Computed values

Compound & Space group & System & Functional & Remark & Result & lab value \\
\hline
niobium phosphide (NbP) & I4_1md & - & r2SCAN & - & bulk modulus B 195 GPa & bulk modulus 207 GPa (synchrotron XRD in a diamond anvil cell) \\
lanthanum copper germanide (LaCuGe) & P-6m2 & - & r2SCAN & - & atomic volume 22.0 Å³ per atom & - \\
Sr2CuAu3Zn4 & P-4m2 & - & r2SCAN & - & bare plasma frequency ω_pl 5.34 eV; square root of the mean-square Fermi velocity 7.47 ×10⁵ m/s; product of resistivity and mean free path 13.6 ×10⁻¹⁶ Ω m²; minimum plasma frequency 4.21 eV; largest principal value of ω_p 5.82 eV; figure of merit ρλ along the optimal transport axis 11.3 ×10⁻¹⁶ Ω m² & - \\
indium aluminum antimonide (In5AlSb6) & Pmm2 & - & PBEsol & without LO-TO splitting & highest optical phonon frequency at Γ 296 1/cm & - \\
Ag3UI2F6 & C2/m & - & r2SCAN+U & - & 5p orbital population per I atom (occupied states) 5.3; band center ε_5p − E_VBM of occupied I states -1.96 eV; 2p orbital population per F atom (occupied states) 5.4; band center ε_2p − E_VBM of occupied F states -4.57 eV & - \\
Gd5Ru2 & C2/c & - & r2SCAN & - & stiffness coefficient c44 31.7 GPa; stiffness coefficient c55 26.6 GPa; stiffness coefficient c66 16.8 GPa; stiffness coefficient c15 0.7 GPa; stiffness coefficient c25 -5.3 GPa; stiffness coefficient c35 -3.4 GPa & - \\
Sr2ScPO6 & I4/mmm & fixed Sr2ScSbO6 cell & HSE06 & - & calculated E_g 4.76 eV & - \\
CoAl2 & P-62m & no spin & r2SCAN & - & atomic volume 12.8 Å³ per atom & - \\
scandium niobium oxide (Sc11Nb3O24) & P1 & - & GW (G₀W₀@r2SCAN) & - & calculated direct gap E_g^dir 5.23 eV; Z_VBM 0.76; quasi-particle pole strength at the conduction band bottom 0.78; calculated E_gap with SO coupling 5.18 eV; calculated lowest direct bandgap including spin-orbit interaction 5.22 eV & - \\
tetragonal rutile SnO2 & - & Ga_Sn–Al_Sn & HSE06 & the host may rearrange around Al_Sn–Ga_Sn(+1); a lower state of Al_Sn–Ga_Sn(+1) may be missing; shallow levels aren't counted & max. stable charge state 1 e & - \\
intermetallic URhGa5 & P4/mmm & uniaxial strain ∥ [100]: +2.4%, transverse dimensions constant & r2SCAN & - & lowest Γ-point phonon frequency excluding acoustic modes (imaginary reported as negative) 94.53 1/cm & - \\
intermetallic SrPdZn & P6_3/mmc & - & r2SCAN & - & stiffness coefficient c11 98.2 GPa; stiffness coefficient c12 61.7 GPa; stiffness coefficient c13 36.2 GPa; stiffness coefficient c33 56.7 GPa; stiffness coefficient c44 25.2 GPa & - \\
cesium copper fluoride (Cs3CuF6) & P-1 & at p = 4 GPa & SevenNet-l3i5 (machine-learned potential) & doubtful & lowest Γ-point phonon frequency excluding acoustic modes (imaginary reported as negative) 58.82 1/cm & - \\
inverse Heusler Fe2MnGa & - & - & r2SCAN & - & volume-normalized absorption cross section of a small nanosphere in water (400–700 nm) 17 μm²/μm³; volume-normalized absorption cross section of a small nanosphere in water (700–1350 nm) 7.2 μm²/μm³ & - \\
amorphous SiN1.333 & - & Ag_Si, site average & HSE06 & this method missed its lab check in oxides; a learned potential made the glass; only 3 of 6 sites gave a value & vertical CTL (-1 → 0) vs. VBM 0.35 eV; vertical transition level (-1 → 0), depth below the conduction band minimum 3.99 eV; vertical CTL (-2 → -1) vs. VBM 1.08 eV; vertical transition level (-2 → -1), depth below the conduction band minimum 3.29 eV & - \\
magnesium zinc oxide (Mg3Zn2O5) & R-3m & (0001) plane strained biaxially by +1.6% & r2SCAN & - & atomic volume 9.7 Å³ per atom & - \\
amorphous Hf51Zr37Al12 oxide & - & - & r2SCAN+rVV10 & a learned potential made the glass & density 7.450 g/cm3; elastic modulus (E) 151.827 GPa; mean number of nearest neighbours around a cation 6.302; average bond distance 2.094 Å; energy of formation ΔE_f -3.655 eV per atom & - \\
intermetallic ErMnCo4 & F-43m & - & SevenNet-0 (machine-learned potential) & without LO-TO splitting & highest optical phonon frequency at Γ 304 1/cm & - \\
FeScAlVN4 & P4mm & - & r2SCAN & - & net magnetization 0.00 μB per atom & - \\
Y3Ir2Ge4 & C2/m & - & r2SCAN & - & unscreened intraband plasma energy 2.85 eV; smallest principal Drude plasma energy ħω_p 2.15 eV; lowest plasmon energy ħω_pl 16.47 eV; solar absorptance of an opaque sample 49 %; visible light transmission (VLT) through a 10 nm film 28 %; hyperbolic spectral bandwidth Δ(ħω) 0.00 eV & - \\
intermetallic Pd5Pt4Au & P4/mmm & - & r2SCAN & - & density of states at the Fermi level 1.36 per eV per atom & - \\
bismuth rhodium selenide (BiRhSe) & P2_13 & V_Bi & r2SCAN with HSE06 band edges & - & unpaired electron count at charge +2 1; unpaired electron count at charge +1 0.00; unpaired electron count at charge 0 1 & - \\
BaTi(AsO4)2 & P-3 & - & HSE06 & - & calculated direct gap E_g^dir 4.78 eV; calculated E_gap with SO coupling 4.60 eV & - \\
vanadium gallium aluminum nitride (V4GaAlN2) & P-6m2 & - & r2SCAN & - & atomic volume 11.5 Å³ per atom & - \\